Calculated properties

Compound; Symmetry; Theory; Average volume per atom [Å³ per atom]; experiment
monoclinic K3TlLa2O6; C2/m; DFT-r2SCAN; 17.7; -
hexagonal RbZnSb; P6_3/mmc; SevenNet-0+D3(BJ) (machine-learned potential); 32.4; -
tetragonal VSb2; I4/mcm; DFT-PBEsol; 19.5; volume = 20.18 Å³/atom (293 K, diffraction)
triclinic AlGa3S2Se4; P1; DFT-r2SCAN; 24.3; -
tetragonal Li3BN2; P4_2/mnm; SOGGA; 9.1; volume = 9.45 Å³/atom (diffraction)
monoclinic Ba2Ti3S8; C2/m; r2SCAN+rVV10; 24.6; -
hexagonal W3VS8; P-6m2; rev-vdW-DF2; 17.7; -
orthorhombic CaCu4O3; Pmma; DFT-r2SCAN; 11.8; -
V2ZnAl; P4/mmm; DFT-r2SCAN; 14.3; -
cubic Cs2LiCeF6; Fm-3m; r2SCAN+U; 17.9; -
SiGeC3; Cm; DFT-PBEsol; 10.2; -
orthorhombic AgCrTiS4; I2_12_12_1; DFT-r2SCAN; 19.2; -